Computed values

Hf3C2Si (space group P63/mmc) by GGA-PBEsol → DOS within ~0.4 eV of EF 0.258 states/eV per atom
In2RuO5 (space group P-1) by r²SCAN → heat of formation -1.47 eV atom⁻¹
Li3PaZr2Se6 (space group C2/m) by r²SCAN → size of the spin moment per protactinium atom with spin-orbit interaction included 0.81 μB, size of the spin moment per zirconium atom with spin-orbit interaction included 0.52 μB
antiperovskite Na3OCl(100)/orthorhombic Si2CN4(100) heterointerface by r²SCAN+rVV10 with HSE06 band edges → valence band step from the substrate to the film 0.354 eV, conduction band step from the substrate to the film -1.75 eV
alphaII-VO(PO4), valence-band holes by r²SCAN + spin-orbit coupling → absolute Seebeck coefficient S(T = 900 K) at doping level N = 1e+18 cm⁻³ 766 μV K⁻¹, absolute Seebeck coefficient S(T = 900 K) at doping level N = 1e+19 cm⁻³ 568 μV K⁻¹, absolute Seebeck coefficient S(T = 900 K) at doping level N = 1e+20 cm⁻³ 371 μV K⁻¹, absolute Seebeck coefficient S(T = 900 K) at doping level N = 1e+21 cm⁻³ 187 μV K⁻¹
Cu3Pt2GaIr6S16 (space group I-42m) by HSE → net magnetic moment μ 0.00 μB/atom
CaZnO2 (space group P21/m), at 2 GPa by CHGNet 0.3.0 (machine-learned potential) → mean atomic volume 12.9 Å3/atom
Ti3Se (space group R-3c) by WC → DOS within ~0.2 eV of EF 1.313 states/eV per atom
Ag2GeS3 (space group Cmc21) by DFT-LDA → a 11.536 angstrom, b lattice parameter 6.801 angstrom, c-axis lattice parameter 6.373 angstrom [measured: a = 11.791, b = 7.079, c = 6.344 Å (diffraction, on the paper's own axes)]
Y2O2Te (space group I4/mmm), interstitial O by r²SCAN with HSE06 band edges (remark: further charges may be stable) → (2−/0) level relative to the valence band maximum 0.93 eV, (2−/0) level's depth below the conduction band minimum 0.72 eV
Au5Al2Sn2 (space group P-1) by r²SCAN → calculated bandgap energy 0.00 eV
C8H24AsGaSi2 (space group P-1) by HSE → calculated bandgap energy 5.06 eV
4H-SiC, B substituting for Si next to F substituting for C by HSE → binding energy of the complex (positive = bound) for (B_{Si}–F_{C})^2+ formed from B_{Si}^- + F_{C}^3+ 3.08 eV, binding energy of the complex (positive = bound) for (B_{Si}–F_{C})^0 formed from B_{Si}^- + F_{C}^+ 1.77 eV
Mn5Si3-type Zr5Si3, Si 2p level, reference: silicon, in space group 227 by r²SCAN → electron binding energy with the Fermi level taken as zero 98.15 eV, core-level ΔEb -0.64 eV, initial-state component of the XPS chemical shift -0.34 eV, screening correction to the initial-state core-level shift -0.30 eV
CaSnVO5 (space group C2/c) by r²SCAN+U → ∂Eg/∂p 5.8 meV/GPa, calculated slope of Eg versus the natural logarithm of volume -0.60 eV, calculated dE_g^dir/d ln V -1.07 eV, relative change in magnetic moment per unit volumetric strain, (dM/M)/(dV/V) 0.11, bulk modulus of elasticity 105 GPa
Am4OBr6 (space group P63mc) by r²SCAN+rVV10 (remark: without LO-TO splitting) → highest-frequency Γ mode without LO–TO splitting 346 cm^-1
TbNiGe (space group Pnma) by r²SCAN → mean atomic volume 17.7 Å3/atom
FeVO4·H2O (space group P-1) by r²SCAN+U → EFG tensor eigenvalue Vzz for Fe 1.41 ×10²¹ V/m², ηQ(Fe) 0.43, EFG tensor eigenvalue Vzz for V 0.85 ×10²¹ V/m², ηQ(V) 0.47, V quadrupolar coupling magnitude 1.06 MHz, position of the highest-frequency peak in the vanadium NQR spectrum 0.223 MHz
RbCmSe4 (space group P4/nbm) by r²SCAN+rVV10 → density of states effective mass for electrons 2.1 m₀, effective density of states at the conduction band edge at room temperature 7.8e+19 cm^-3, energy separation to the next conduction band of the same spin 0.22 eV, hole mass 0.59 m₀, m*_DOS,h 1.3 m₀, NV (300 K) 3.7e+19 cm^-3
CaCu5-type LaNi5 by revPBE+D3 → heat of formation -0.24 eV atom⁻¹ [measured: formation enthalpy -157.8 kJ/mol (298 K, direct reaction calorimetry)]
Ba2OI2 (space group Ibam) by HSE → calculated bandgap energy 4.02 eV
BaPd2InSn (space group P4/nmm) by r²SCAN → nearest-neighbour bond length d(Pd–Sn) 2.70 angstrom, nearest-neighbour bond length d(Pd–In) 2.78 angstrom, nearest-neighbour bond length d(Ba–Pd) 3.55 angstrom
ZnSiTeO6 (space group P42nm), (111) face by r²SCAN (remark: may be polar) → surface energy γ 1.12 J m⁻²
PbZrO3 (space group I4/mcm) by r²SCAN → ∂Eg/∂p -7.7 meV/GPa, calculated slope of Eg versus the natural logarithm of volume 1.26 eV, calculated dE_g^dir/d ln V 0.59 eV, bulk modulus of elasticity 163 GPa [measured: PbZrO3 (orthorhombic (I), Pbam): bulk modulus 154 GPa (K0' fixed at 4, Birch-Murnaghan fit, X-ray diffraction)]